Experimentally, BAs (F-43m) has a linear thermal expansion coefficient of 3.85 10⁻⁶/K (zinc blende, 298 K, temperature-dependent X-ray diffraction), a Grüneisen parameter of 0.82 (cubic), a heat capacity of 31.4 J/(mol K) (zincblende, 300 K) and a standard entropy of 31.5 J/(mol K) (298 K).
Task: estimate the GGA-PBE result for zinc blende BAs.
Answer: isotropically averaged linear thermal expansion coefficient (TEC) at 300 K 4.356 ppm/K, thermodynamic Grüneisen parameter γ_th at 300 K 0.838, molar heat capacity at constant pressure and 300 K 34.84 J/(mol K) and standard entropy at 298.15 K 31.90 J/(mol K)

Q: What does a learned potential, harmonic, on a structure that the potential relaxed and DFT didn't give for IrBe2Zn (Fm-3m) (element: Zn)?
A: The MLIP ratio of the top to the bottom of the first phonon gap (1 if gapless) is 1.85, the vibrational zero-point energy calculated with a machine learning force field is 50.5 meV per atom, the vibrational entropy at 298 K by a learned potential is 103.2 J/(mol K), the zinc phonon band centre from a machine-learned interatomic potential is 164 cm⁻¹ and the single-axis rms vibrational amplitude of zinc at 298 K with a machine learning interatomic potential is 0.081 Å.

Measurements on KI (Fm-3m) find a linear thermal expansion coefficient of 43 10⁻⁶/K (rock-salt), a Grüneisen parameter of 1.45 (NaCl structure, 298 K, thermodynamic), a heat capacity of 52.93 J/(mol K) (298 K) and a standard entropy of 106.32 J/(mol K) (298.15 K).
Q: What does GGA-PBEsol give for cubic KI (Fm3̄m, no. 225)?
A: The isotropically averaged linear thermal expansion coefficient (TEC) at 300 K is 40.90 ppm/K, the thermodynamic Grüneisen parameter γ_th at 300 K is 1.576, the molar heat capacity at constant pressure and 300 K is 52.14 J/(mol K) and the standard entropy at 298.15 K is 106.80 J/(mol K).

Q: What does PBEsol, harmonic give for Gd2UO6 (Immm)?
A: The maximum phonon frequency (PBEsol) is 645 cm⁻¹, the most negative imaginary-mode wavenumber calculated with the PBEsol functional (0 if none) is 0 cm⁻¹, the minimum PBEsol ω_opt at Γ (< 0 if imaginary) is 102 cm⁻¹ and the constant-volume heat capacity at 298 K (PBEsol, harmonic approximation) is 180.9 J/(mol K).

Q: What does PBEsol, quasi-harmonic to first order, at constant pressure, with the electrons' part, if any give for MgSnSb2 (P-4m2)?
A: The molar heat capacity C_p at 300 K using the PBEsol functional is 95.6 J/(mol K).

Q: What does a learned potential, harmonic, on a structure that the potential relaxed and DFT didn't give for trigonal K₂Al₂As₂O₇ (P3̄m1, no. 164)?
A: The MLIP ratio of the top to the bottom of the first phonon gap (1 if gapless) is 1.09, the vibrational zero-point energy calculated with a machine learning force field is 71.4 meV per atom and the vibrational entropy at 298 K by a learned potential is 276 J/(mol K).

Task: estimate the PET-MAD, harmonic (on a structure that the potential relaxed and DFT didn't) result for CsKAs2O6 (P21).
Answer: MLIP ratio of the top to the bottom of the first phonon gap (1 if gapless) 1.07, vibrational zero-point energy calculated with a machine learning force field 62.8 meV per atom, vibrational entropy at 298 K by a learned potential 275 J/(mol K) and constant-volume heat capacity C_V at 298 K (MLIP, harmonic approximation) 193 J/(mol K)

In experiments on ZnSe (F-43m) at ambient pressure, the linear thermal expansion coefficient is 7 10⁻⁶/K (300 K), the heat capacity is 49 J/(mol K) (300 K) and the standard entropy is 16.8 cal/(mol K) (298 K). In experiments on ZnSe (zincblende, F-43m) at ambient pressure, the Grüneisen parameter is 0 (low-temperature limit, from thermal expansion).
Task: estimate the PET-OMAD-S (machine-learned potential) result for zinc blende ZnSe (F4̄3m, no. 216) (pressurized to 3 GPa).
Answer: isotropically averaged linear thermal expansion coefficient (TEC) at 300 K 4.856 ppm/K, thermodynamic Grüneisen parameter γ_th at 300 K 0.608, molar heat capacity at constant pressure and 300 K 47.10 J/(mol K) and standard entropy at 298.15 K 71.32 J/(mol K)

Q: What does PET-OMAD-S (machine-learned potential) give for In2GaAlSb4 (P-42m)?
A: The lowest zone-center optical phonon frequency (negative if imaginary) is 41.67 cm⁻¹, the isotropically averaged linear thermal expansion coefficient (TEC) at 300 K is 0.179 ppm/K, the thermodynamic Grüneisen parameter γ_th at 300 K is 0.019, the molar heat capacity at constant pressure and 300 K is 190.32 J/(mol K) and the standard entropy at 298.15 K is 324.72 J/(mol K).

In the lab, YFe2Ge2 (I4/mmm) shows a Sommerfeld coefficient of 100 mJ/(mol K²) (roughly). In the lab, YFe2Ge2 (ThCr2Si2 type, I4/mmm) shows a band gap of 0 eV (a metal, no gap).
Task: estimate the PBEsol+DMFT at 600 K with a fixed double counting, paramagnetic result for tetragonal YFe₂Ge₂ (I4/mmm, no. 139) (double counting: fixed, kelvin: 600).
Answer: PM-state E_gap (DMFT) 0.0 eV, mass enhancement m*/m from DFT+DMFT 1.9, Sommerfeld coefficient γ per formula unit from DMFT 24.4 mJ/(mol K²), largest screened local moment along one axis from paramagnetic DMFT 0.8 μB and largest instantaneous local magnetic moment along one axis from DMFT 1.89 μB

Q: What does PBEsol, harmonic, at constant volume give for cubic LiIrBeAl (F4̄3m, no. 216) (element: Be)?
A: The constant-volume heat capacity at 298 K (PBEsol, harmonic approximation) is 82.8 J/(mol K).

Task: estimate the GGA-PBEsol result for NaCl-type ScSb (pressurized to 4.5 GPa).
Answer: isotropically averaged linear thermal expansion coefficient (TEC) at 300 K 8.613 ppm/K, thermodynamic Grüneisen parameter γ_th at 300 K 1.367, molar heat capacity at constant pressure and 300 K 47.68 J/(mol K) and standard entropy at 298.15 K 67.50 J/(mol K)